Compound & Symmetry & System & Theory & Remark & Result & experimental value \\
\hline
RhCuAgZn & F$\bar{4}$3m & - & r2SCAN meta-GGA & - & permittivity at 633 nm (ε1) -4.9; permittivity at 633 nm (ε2) 16 & - \\
praseodymium monosilicide & Pnma & - & isotropic Eliashberg theory in r²SCAN & - & superconducting temperature by isotropic Eliashberg theory 0.3 K & - \\
Na$_3$TcCl$_7$ & Cm & - & r²SCAN+rVV10 & - & field gradient Vzz (Tc) 2.87 ×10²¹ V/m²; field gradient's asymmetry (Tc) 0.05; quadrupole coupling size (Tc) 8.94 MHz; highest NQR line (Tc) 1.49 MHz & - \\
La$_3$Pt$_2$O$_7$ & I4/mmm & - & optB88-vdW & - & calculated band gap 0.00 eV & - \\
La6CrGe2S14 & P1 & - & r2SCAN meta-GGA & - & net magnetic moment 0.00 μB/atom & - \\
NiSnF$_6$·6H$_2$O & R$\bar{3}$ & 119Sn Mössbauer spectroscopy & r²SCAN+rVV10 & - & isomer shift against CaSnO3 or SnO2 (Sn) -0.28 mm/s; quadrupole splitting (Sn) -0.01 mm/s; field gradient Vzz (Sn) 0.117 ×10²¹ V/m²; field gradient's asymmetry (Sn) 0.00 & - \\
cubic NbZnBa$_2$O$_6$ & Fm$\bar{3}$m & - & r2SCAN meta-GGA & - & electrons per atom (filled shells, Ba 5p) 5.9; band centre from the Fermi level (filled shells, Ba 5p) -10.16 eV; electrons per atom (filled shells, Zn 3d) 9.9; band centre from the Fermi level (filled shells, Zn 3d) -4.72 eV; electrons per atom (filled shells, Nb 4d) 2.6; band centre from the Fermi level (filled shells, Nb 4d) -3.25 eV & - \\
Na$_2$Sr$_3$PbO$_6$ & C2/m & - & r2SCAN meta-GGA & - & volume 15.1 Å³/atom & - \\
ordered BaTa$_{0.5}$Nb$_{0.5}$O$_3$ & Fm$\bar{3}$m & - & r2SCAN meta-GGA & - & daylight through a 10 nm film 91 %; mean interband ε2 from 800 to 2500 nm 3.5 & - \\
ScIr$_2$In & P4/mmm & - & HSE06 hybrid DFT & doubtful: it includes the strain energy of another functional's geometry & formation energy -0.82 eV/atom & - \\
Sr$_2$NbN$_3$ & C2/c & (001) face, 12.5 Å thick film & DFT (PBEsol) & - & surface electron affinity 2.19 eV & - \\
Sr$_2$PdPt$_4$Si$_3$ & P$\bar{4}$m2 & - & r2SCAN meta-GGA & metallic, and in good metals electrons carry most of the heat & bulk over shear modulus 7.34; longitudinal sound speed 3.86 km/s; transverse sound speed 1.31 km/s; mean sound speed 1.49 km/s; Debye temperature 167 K; minimum lattice thermal conductivity 0.51 W/(m K) & - \\
Hf2ZrIr2CuAl3 & Amm2 & - & r2SCAN meta-GGA & - & states at the Fermi level 0.26 per eV per atom & - \\
diamond (carbon) & - & geometry optimized with r2SCAN & G0W0@PBE & - & calculated band gap 5.63 eV & band gap 5.47 eV (diamond, 300 K) \\
Ag$_4$Bi$_2$O$_5$ & Pnna & - & r2SCAN meta-GGA & - & lattice thermal conductivity along a at 300 K by the Boltzmann equation in r2SCAN 1.15 W/(m K); lattice thermal conductivity along b at 300 K by the Boltzmann equation in r2SCAN 0.77 W/(m K); lattice thermal conductivity along c at 300 K by the Boltzmann equation in r2SCAN 0.78 W/(m K); free path beyond which half of the heat is carried at 300 K by the Boltzmann equation in r2SCAN 7.7 nm; mean lattice thermal conductivity with one isotope of each element at 300 K by the Boltzmann equation in r2SCAN 0.90 W/(m K); share of the heat-carrying phonons' scattering that is by four-phonon collisions at 300 K by the Boltzmann equation in r2SCAN 18.0 % & - \\
Bi2TeO6 & Cmce & electrons & r²SCAN+SOC & - & Seebeck coefficient at 300 K (doping 1e+18 per cm³) -393 μV/K; Seebeck coefficient at 300 K (doping 1e+19 per cm³) -204 μV/K; Seebeck coefficient at 300 K (doping 1e+20 per cm³) -65 μV/K; Seebeck coefficient at 300 K (doping 1e+21 per cm³) -29 μV/K & - \\
NbMo$_6$ & R$\bar{3}$m & -1.2% (0001) biaxial strain & r2SCAN meta-GGA & - & volume 15.8 Å³/atom & - \\
Zn13Sb2O16F4 & I-4 & ion: Mn2+ & a hybrid's calculation of manganese's light (HSE06 ΔSCF on r²SCAN+U's structure, scaled to measurement) & - & energy of Mn²⁺'s emission 2.29 eV & - \\
W$_2$As$_3$ & C2/m & (001) face, top layer WAs, then As & r2SCAN meta-GGA & - & tensile surface stress averaged over directions 2.2 N/m & - \\
ScCoGe$_3$ & Cmmm & - & r2SCAN meta-GGA & - & volume 16.8 Å³/atom & - \\
rhombohedral Ga$_2$O$_3$ (0001)/InP (111)B interface & - & - & r²SCAN+rVV10 with HSE06 band edges & - & valence offset (film less substrate) -1.60 eV; conduction offset (film less substrate) 1.65 eV & - \\
Sn (101)/SnO monolayer junction & - & - & r²SCAN+rVV10 with HSE06 band edges & this method failed a lab check: a barrier's change between two contacts, against spectra & electron barrier 1.79 eV; hole barrier 2.19 eV & - \\
KTlZnCl$_4$ & P2$_1$/m & - & r²SCAN+rVV10 shifted to the HSE06 gap & - & refractive index at 589 nm (along b) 1.81; refractive index at 589 nm (perpendicular to the bc plane) 1.82; refractive index at 589 nm (along c) 1.86 & - \\
amorphous C53Si38H9 at 2.538 g/cm³ & - & - & r²SCAN+rVV10 & a learned potential made the glass; this method failed its lab check; its conductivities tend to be low & Allen-Feldman thermal conductivity at 300 K 1.19 W/(m K); thermal diffusivity at 300 K 0.599 mm²/s & - \\